Calculations on tetragonal ordered ZnTe0.5S0.5 (P-4m2, no. 115) with DFT-r2SCAN (remark: without LO-TO splitting) yield a top zone-centre optical mode of 263 cm^-1.
With DFT-r2SCAN, we obtain for cubic PtAg3 (Pm-3m, no. 221) a length of lattice vector a of 4.055 Å, a density of 12.92 g/cm3, a nearest-neighbor distance averaged over all atoms of 2.867 Å, a minimum distance from Pt to its nearest neighbors of 2.867 Å and a longest center-to-vertex distance in the Pt coordination polyhedron of 2.867 Å.
With r2SCAN+SOC, we obtain for monoclinic Sc2In3GaN6 (C2/m, no. 12) a calculated direct band gap of 1.056 eV.
With DFT-r2SCAN, we obtain for monoclinic Ga2Al (C2/m, no. 12) a C44 of 37.4 GPa, a C55 of 35.0 GPa, a C66 of 22.7 GPa, a C15 of -0.8 GPa, a C25 of 0.7 GPa and a C35 of 0.5 GPa.
Calculations on triclinic TlSbH2Cl8 (P-1, no. 2) with r2SCAN+rVV10 yield an effective mass of holes at 8° to the c-axis of 0.60 m₀, a hole effective mass mh* at 8° from the (100) normal of 5.2 m₀ and an effective mass of holes at 7° to the ac-plane normal of 22 m₀.
With r2SCAN+rVV10, we obtain for monoclinic C7H5NO5Pb (P21/c, no. 14) an energy separation between the two highest valence bands of 0.09 eV.
Calculations on tetragonal Au3Ag4 (I4/mmm, no. 139) with HSE12s yield a calculated bandgap energy of 0.00 eV.
With DFT-r2SCAN, we obtain for orthorhombic Sr3Pd2Ga2 (Pbcm, no. 57) a ΔEf of -0.65 eV atom⁻¹.
Calculations on tetragonal Rh2NbSn (I4/mmm, no. 139) with DFT-r2SCAN yield a magnetic moment on the rhodium atom of 0.16 Bohr magnetons and a magnetic moment on the niobium atom of 0.20 Bohr magnetons.
Calculations on orthorhombic Li13Ag3 (Amm2, no. 38) with DFT-r2SCAN yield a bulk modulus B0 of 20 GPa.
Calculations on cubic CaPtBi (F-43m, no. 216) with r2SCAN+rVV10 yield an average atomic basin volume of calcium from Bader analysis of 13.5 Å³, an average atomic basin volume of platinum from Bader analysis of 29.7 Å³ and an average atomic basin volume of bismuth from Bader analysis of 32.6 Å³.
Calculations on rhombohedral KNbO3 (R3m) with r2SCANh yield a ΔEf of -2.78 eV atom⁻¹. In the lab, KNbO3 (orthorhombic perovskite, Amm2) shows a formation enthalpy of -1336 kJ/mol (powder, 298 K, oxide melt solution calorimetry with thermochemical cycle).
Calculations on monoclinic Sc4Zr2Ga3N3 (C2/c, no. 15) with DFT-r2SCAN yield a gallium 4p occupation number per atom of 2.3, a centre of gravity of the occupied Ga 4p states with respect to the Fermi energy of -1.92 eV, a nitrogen 2p occupation number per atom of 4.1 and a centre of gravity of the occupied N 2p states with respect to the Fermi energy of -4.40 eV.
Calculations on U3Co2Si7 (Cmmm) with DFT-r2SCAN yield a N(EF) including spin-orbit coupling of 0.57 per eV per atom.
Calculations on orthorhombic In7Pb5 (Pmm2, no. 25) ((001)-plane biaxial strain: +2.25%, cell clamped out of plane) with DFT-PBEsol yield an electronic DOS in a window of about ±0.4 eV centered on the Fermi energy of 0.484 states/eV per atom and an average in-plane normal stress (+ tensile, − compressive) of 1.951 GPa.
Calculations on LaSbTe (P4/nmm) with r2SCAN+rVV10 yield a g(EF) of 0.23 per eV per atom.